1. Ru1 Y2 in I4/mcm: DFT-r2SCAN average Y Bader charge 1.19 e, average Ru Bader charge -2.38 e
2. Pt2 Sb1 Sn1 Sr1 in P4/nmm: DFT-r2SCAN real part of the dielectric function at 633 nm -4.9, absorptive part ε_2 of the complex permittivity for 633 nm light 12
3. Li2 S2 Sc1 Se2 Tl1 in P1, uniaxial ε_[010] = -2.25%, ε_⊥ = 0: GW (G₀W₀@r2SCAN) calculated E_g (direct) 3.344 eV
4. Co1 O6 Pb1 Se2 in Pna21: r2SCAN+U ratio of bulk to shear moduli (K/G) 1.94, speed of sound (longitudinal) 4.04 km s⁻¹, transverse wave speed c_T 2.23 km s⁻¹, average speed of sound 2.49 km s⁻¹, Debye temperature θ_D 307 K, minimum phonon thermal conductivity 0.81 W m-1 K-1
5. Li3 Mn1 Pu2 Se6 in C2/m: DFT-r2SCAN Mn-projected spin moment magnitude from a calculation with spin-orbit coupling 4.42 μB, Pu-projected spin moment magnitude from a calculation with spin-orbit coupling 4.36 μB, total spin magnetic moment with spin-orbit coupling 13.71 μB per formula unit
6. MgCd5S4Te2 in P1: DFT-PBEsol bulk elastic modulus 52 GPa
7. NbIr3 in Pm-3m, +2% uniaxial strain along [110]: DFT-r2SCAN volume 15.0 Å³/atom; vs expt.: unstrained NbIr3 (Pm-3m): volume = 14.72 Å³/atom (diffraction)
8. calcite-type FeBO3 in R-3c, +1% uniaxial strain along [0001]: DFT-r2SCAN (remark: doubtful) electron effective mass 3.68 m₀
9. Zn in place of Ga at the interface of ErAs(001) on GaAs(001), ending in As, 1.56×10¹⁴ per cm²: DFT-r2SCAN (remark: the Fermi level reaches a band edge; an idealized interface; this method failed its lab check on Si and Ge) electron barrier change due to interface doping, Φ_Bn(doped) − Φ_Bn(clean) -0.02 eV
10. KPt3AlO8 in Cm: DFT-r2SCAN calculated band-gap energy 1.66 eV
11. Ba1 Nb2 O6 in Fd-3m: DFT-r2SCAN heat of formation -2.98 eV per atom
12. Al1 Sb2 Tl1 in I-42d: HSE06+D3 calculated direct band gap 0.72 eV, theoretical density 6.32 g/cm3, decomposition energy ΔE_d (compound minus competing phases) 97 meV per atom
13. Au1 Ga6 La1 in P4/mmm, under biaxial strain of -1% in the (100) plane: r2SCAN-L volume 19.7 Å³/atom
14. Al1 B4 Mg1 in P6/mmm: G₀W₀@r2SCAN G0W0 electron lifetime at 2 eV 13.8 fs, electron λ_inel (2 eV, G₀W₀) 16.3 nm, electron λ_inel (5 eV, G₀W₀) 3.8 nm, G0W0 hole lifetime at 2 eV 9.4 fs, G0W0 hole inelastic mean free path at 2 eV 9.5 nm
15. Cu1 Ir2 Y2 in Immm, uniaxial ε_[010] = -4.5%, ε_⊥ = 0: MACE-MPA-0 (machine-learned potential) lowest ω_opt(Γ) (< 0 if imaginary) 83.41 cm-1
16. KLiSe in P-6m2: WC Debye characteristic temperature from elastic data 268.7 K
17. Cu1 Rh2 Ti3 in P4/mmm: PET-OMat-S (machine-learned potential) volume 14.8 Å³/atom
18. CaPdGaGe2 in I-4m2: DFT-r2SCAN average Ca Bader charge 1.41 e, average Pd Bader charge -0.65 e, average Ga Bader charge 0.25 e, average Ge Bader charge -0.50 e
19. Ir1 S2 in Pnma, positive charge carriers (holes): r2SCAN + SOC (remark: The undoped crystal's own electrons and holes change the coefficient by 10 μV/K or more up to 10¹⁸ per cm³ at 600 K and up to 10²⁰ at 900 K, and the second set's often at heavier doping and lower temperature too. Those values hang on the gap, and on giving electrons and holes the same relaxation time. r2SCAN usually makes a gap too narrow. HSE06 gives these bands a gap of 1.11 eV) thermopower at 900 K for a doping level of 1e+18 cm⁻³ 117 uV/K, thermopower at 900 K for a doping level of 1e+19 cm⁻³ 232 uV/K, thermopower at 900 K for a doping level of 1e+20 cm⁻³ 338 uV/K, thermopower at 900 K for a doping level of 1e+21 cm⁻³ 158 uV/K
20. O1 Sb2 Sr4 in P21/m: r2SCAN+rVV10 modulus of elasticity in shear 18.6 GPa, E-modulus 46.2 GPa, ν 0.24, theoretical density 4.42 g/cm3, incompressibility K 27.5 GPa, universal anisotropy index A^U 1.6
21. C1 P3 Sc8 Te3 in R-3m: DFT-r2SCAN reflectivity (450 nm) 35 %, reflectivity (550 nm) 29 %, reflectivity (633 nm) 29 %, reflectivity (650 nm) 29 %
22. Ac1 Br6 Cs2 Rb1 in P21/c: r2SCAN+rVV10 Bader volume averaged over Cs sites 41.1 Å^3, Bader volume averaged over Rb sites 28.6 Å^3, Bader volume averaged over Ac sites 25.3 Å^3, Bader volume averaged over Br sites 47.0 Å^3
23. Cl4 Na1 Yb1 in P2/c: r2SCAN+rVV10 main component V_zz of the EFG tensor at Na -0.39 ×10²¹ V/m², η_Q(Na) 0.10, abs(C_Q) for Na 0.970 MHz, Na NQR frequency ν_NQR (highest line) 0.486 MHz
24. cubic NbN(100) on hexagonal GaS(0001): r2SCAN+rVV10 (remark: this method failed a lab check: work of separation) separation work 0.753 J/m²
25. Rb2LiPO4 in Cmc21: DFT-r2SCAN electron effective mass 0.47 m₀
26. F-43m InP(110) on R-3m TlBiS2(10-14), fit 2: r2SCAN+rVV10 with HSE06 band edges valence band lineup (InP measured from TlBiS2) -0.303 eV, conduction band lineup (InP measured from TlBiS2) 0.682 eV
27. Al5 Ni1 Rh1 Sr1 in Imm2: DFT-r2SCAN ρλ figure of merit along the worst transport axis 20.9 ×10⁻¹⁶ Ω m²
28. CaLa2Sn in P4/mmm: DFT-r2SCAN Ca 3d PDOS at E_F (states/eV/Ca atom) 0.48, La 5d PDOS at E_F (states/eV/La atom) 1.41, La 4f PDOS at E_F (states/eV/La atom) 0.12, Sn 5s PDOS at E_F (states/eV/Sn atom) 0.008, Sn 5p PDOS at E_F (states/eV/Sn atom) 0.21
29. Br2 C4 Cs2 N4 Pt1 in C2/c: DFT-r2SCAN Cs 5p orbital occupancy per atom 6.0, normalized first moment of the occupied Cs 5p projected density of states about the VBM -6.03 eV, Pt 5d orbital occupancy per atom 8.2, normalized first moment of the occupied Pt 5d projected density of states about the VBM -4.07 eV, C 2p orbital occupancy per atom 2.6, normalized first moment of the occupied C 2p projected density of states about the VBM -3.00 eV
30. Be1 Mg1 Te2 (101) surface in I-42d, half a plane of Te termination above Mg, from the bulk band edges: DFT-HSE06 surface ionization potential 6.44 eV
31. Ag2 Bi1 La1 O2 Se2 in P4mm: DFT-HSE06 electronic part of the relative permittivity (ε_el) 8.25, refractive index 2.87, birefringence Δn 0.157, below-bandgap Fresnel reflectance 0.234, electronic dipole polarizability 26.5 Å³ per formula unit
32. glassy SnZnGeOx (Sn:Zn:Ge = 64:25:11): r2SCAN+rVV10 (remark: a learned potential made the glass) Born effective charge averaged over Ge atoms 3.61 e, Born effective charge averaged over O atoms -2.04 e, Born effective charge averaged over Sn atoms 4.08 e, Born effective charge averaged over Zn atoms 2.23 e